Calculated properties

Calculations on CsAc(SO4)2 [P21/m] with r2SCAN yield a distance to the next valence band of 0.00 eV.

With r2SCAN, we obtain for trigonal MoV2 [P-3m1, #164] (no spin) a formation energy of -0.10 eV per atom.

With r2SCAN + SOC, we obtain for electrons in Ba2Ti6O11N2 [Cm] a Seebeck coefficient at 300 K (doping 1e+18 per cm³) of -657 μV/K, a Seebeck coefficient at 300 K (doping 1e+19 per cm³) of -459 μV/K, a Seebeck coefficient at 300 K (doping 1e+20 per cm³) of -265 μV/K and a Seebeck coefficient at 300 K (doping 1e+21 per cm³) of -95 μV/K.

With r2SCAN, we obtain for orthorhombic Zn3Ag8Ba3 [Immm, #71] a colour CIELAB (L*) of 85, a colour CIELAB (a*) of 1, a colour CIELAB (b*) of 2 and a colour CIELAB (C*) of 2.

Calculations on C18H10F2N2O4 [P-1] with r2SCAN+rVV10 yield an energy above hull of 326 meV/atom, a cohesive energy of 5.40 eV/atom and a density of 1.65 g/cm³.

With r2SCAN+rVV10, we obtain for orthorhombic CuCaNa2Br5 [Cmc21, #36] a hole mass (along a) of 1.5 m_e and a hole mass (along c) of 4.8 m_e.

Calculations on N on O's site in Ga2O3 [Pbcn] (site 8d at 0.15 0.39 0.4, in the growth that favours it most) with r2SCAN with HSE06 band edges (remark: further charges may be stable) yield a formation energy with Fermi level at valence band top (charge +3) of -1.13 eV, a formation energy with Fermi level at valence band top (charge +2) of 0.10 eV, a formation energy with Fermi level at valence band top (charge +1) of 1.47 eV, a formation energy with Fermi level at valence band top (charge 0) of 3.10 eV and a formation energy with Fermi level at valence band top (charge -1) of 5.42 eV.

With r2SCAN, we obtain for hexagonal Ga3Rh2Ti3 [P-62m, #189] a reflectance (450 nm) of 51 %, a reflectance (550 nm) of 53 %, a reflectance (633 nm) of 61 % and a reflectance (650 nm) of 61 %.

With r2SCAN+rVV10 shifted to the HSE06 gap, we obtain for monoclinic C18H12N2NiO4 [C2/m, #12] a refractive index at long wavelengths of 1.75, an electronic permittivity of 3.06, a refractive index at 589 nm of 1.80, a birefringence at long wavelengths of 0.267, a birefringence at 589 nm of 0.308 and a Abbe number of 20.

With r2SCAN, we obtain for beta-BeO a mean phonon frequency (Be) of 688 cm-1 and a mean phonon frequency (O) of 560 cm-1.

With r2SCAN, we obtain for monoclinic NaErS2O8 [P21/m, #11] a hole mass (along a) of 1.8 m_e and a hole mass (normal to the ab plane) of 30 m_e.

Experiment gives GaS (3-layer polytype, R-3m) a band gap of 2.55 eV (film, room-temperature photoluminescence). With r2SCAN0, we obtain for GaS [R-3m] a calculated smallest direct gap of 3.614 eV.